r2SCAN run on LiCaVO4 (Cmcm), T = 300 K finished: frequency at which the normalised accumulated lattice thermal conductivity for 100 nm crystallites reaches 50% = 89 cm-1, frequency at which the normalised accumulated lattice thermal conductivity for 100 nm crystallites reaches 90% = 218 cm-1
r²SCAN+rVV10 run on CuInSnSe4 (I-4), T = 300 K finished: cubic anharmonic force as a percentage of the harmonic force at classical thermal displacements = 20, percent 4-phonon contribution to τ⁻¹ of heat-carrying phonons = 14, coherences' conductivity κ_C as a percentage of total lattice thermal conductivity = 2
rVV10 run on Cd2Al2S2Se3 (P-3m1) finished: frequency of the lowest Γ-point optical mode (negative values denote imaginary frequencies) = 35.48 cm-1
r2SCAN run on La0.5Y0.5NbO4 (C2/c), chemically disordered alloy finished: ΔH_f = -3.43 eV/atom
r2SCAN run on Ni3Cu4Zn(001) surface (P4/mmm), NSP calculation finished: γ_surf = 2.01 J/m2
r2SCAN run on Y5RuAg4 (P4/mmm) finished: density of states at the Fermi level = 0.62 per eV per atom
SevenNet-l3i5+D3(BJ) (machine-learned potential) run on Cd2Al2Se5 (P-3m1), on the lattice of Mg2Al2Se5 finished: frequency of the lowest Γ-point optical mode (negative values denote imaginary frequencies) = 30.40 cm-1
r²SCAN+rVV10 and r²SCAN run on C6H3KN2O4 (Cc) finished: electron Fröhlich coupling constant = 7.61, average LO phonon energy = 59 meV
r2SCAN run on Zn4InSn (F-43m) finished: optical reflectivity R at 450 nm = 93 %, optical reflectivity R at 550 nm = 93 %, optical reflectivity R at 633 nm = 93 %, optical reflectivity R at 650 nm = 93 %
r2SCAN run on VIr4Ga3 (I4/mmm) finished: net spin moment = 0.02 μB/atom
r2SCAN run on Ti3NbC4 (Pm-3m) finished: shear modulus = 209 GPa, Young's modulus = 501 GPa; vs experimental value: Ti0.75Nb0.25C (alloy, Fm-3m): Young's modulus = 497 GPa (nanoindentation)
r²SCAN shifted to the HSE06 gap run on RbNbO(SO4)2 (Pnma) finished: E_onset (direct absorption, α = 1/μm) = 4.77 eV, calculated energy difference ΔE (absorption onset minus band gap) = 0.14 eV, E_onset (direct absorption, α = 10/μm) = 5.18 eV, direct absorption coefficient at 589 nm = 0.00 per μm, ideal solar cell efficiency for a 0.5 μm thick absorber with direct absorption only = 0.0 %
r2SCAN run on Na4HgTl3 (P-4m2) finished: dip position in the reflection spectrum = 440 nm, reflectance at the dip = 61 %
r2SCAN run on CaF2 (Fm-3m), O substituting for F, 12.5% O finished: a-axis lattice constant = 5.457 Å, average of the 4 shortest interatomic distances from the doping site = 2.382 Å, relative change in volume per atom = 0.990 %
r²SCAN+rVV10 run on YBiTe (P4/nmm) finished: optical dielectric constant (real part, 633 nm) = 4.7, imaginary part of the dielectric function at 633 nm = 5.7
r²SCAN+rVV10 run on Sr3In2P4 (Pnnm) finished: rms vibrational amplitude of P in the a direction at 298 K = 0.106 Å, r.m.s. amplitude of vibration of phosphorus parallel to the b axis at 298 K = 0.088 Å, 298 K rms displacement ⟨u_c²⟩^(1/2) of phosphorus atoms = 0.086 Å
GW (G0W0 from HSE06) run on Sr5Se4Te (Immm) finished: calculated energy band gap = 3.38 eV
r2SCAN run on Li5NCl2 (R-3m) finished: lithium phonon band centre = 353 cm-1, nitrogen phonon band centre = 407 cm-1, chlorine phonon band centre = 148 cm-1
r²SCAN+rVV10 run on tetragonal Mo2N (001) on tetragonal HgCdTe2 (001) [zincblende (100)] finished: minimum atom–atom distance between film and substrate = 2.81 Å, interface dipole (ID) = -0.476 eV
r2SCAN run on Hg2CdZnS4 (I-42m) finished: calculated direct band gap with SOC = 0.75 eV
HSE06 run on Rb3CuO2F2 (Immm) finished: calculated energy band gap = 3.12 eV
r²SCAN + SOC run on Ba4RhAsI2 (P2/m) finished: magnitude of the valence-band spin splitting = 0.00 meV, spin-splitting coefficient α_VB = 0.00 eV Å, conduction band spin-splitting energy = 0.00 meV, linear spin-splitting coefficient of the conduction band = 0.00 eV Å
r2SCAN run on MoMn3B4 (Pm) finished: volume per atom = 9.1 Å³/atom
HSE06 run on ScZnIn2 (P4/mmm), XPS In 3d5/2 signal finished: binding energy E_B (E_F = 0) = 441.27 eV
r2SCAN run on Zn2InGaO5 (P63/mmc) finished: magnitude of the In quadrupole coupling constant = 137 MHz, highest nuclear quadrupole resonance frequency of indium = 22.8 MHz, principal component of the electric field gradient at the gallium site = -5.29 ×10²¹ V/m², EFG asymmetry parameter η at the Ga site = 0.00, magnitude of the Ga quadrupole coupling constant = 21.9 MHz, highest nuclear quadrupole resonance frequency of gallium = 10.9 MHz
r2SCAN run on Pt2FeAl (P4/mmm) finished: shear modulus = 92.7 GPa, Young's modulus = 242 GPa, Poisson's ratio (μ) = 0.31, density = 13.9 g/cc, bulk modulus (K) = 210 GPa, universal anisotropic index = 0.53
r2SCAN run on CoAs2 (P21/c), (100) surface, no spin finished: workfunction = 5.00 eV
r²SCAN+U+rVV10 run on Al2TiCl8 (P2_1/c) finished: elastic constant C11 = 41.8 GPa, elastic constant C12 = 6.3 GPa, elastic constant C13 = 5.4 GPa, elastic constant C22 = 14.0 GPa, elastic constant C23 = 9.0 GPa, elastic constant C33 = 16.1 GPa
r²SCAN+rVV10 run on AgCuHgGeTe4 (I-4) finished: closest Cu–Te contact distance = 2.54 Å, closest Ge–Te contact distance = 2.63 Å, closest Ag–Te contact distance = 2.74 Å, closest Hg–Te contact distance = 2.85 Å
r2SCAN run on Sr2N2Br (C2/c) finished: principal component of the electric field gradient at the strontium site = 3.73 ×10²¹ V/m², EFG asymmetry parameter η at the Sr site = 0.65, magnitude of the Sr quadrupole coupling constant = 27.5 MHz, highest nuclear quadrupole resonance frequency of strontium = 4.42 MHz, principal component of the electric field gradient at the nitrogen site = -6.97 ×10²¹ V/m², EFG asymmetry parameter η at the N site = 0.19
r²SCAN+rVV10 run on UO2Br(010) surface (Cmcm), Br-terminated, with UO beneath, from the bulk band edges finished: surface electron affinity χ = 5.76 eV
r2SCAN run on BaSrLa2 (P4mm) finished: barium site moment = 0.22 μ_B, strontium site moment = 0.07 μ_B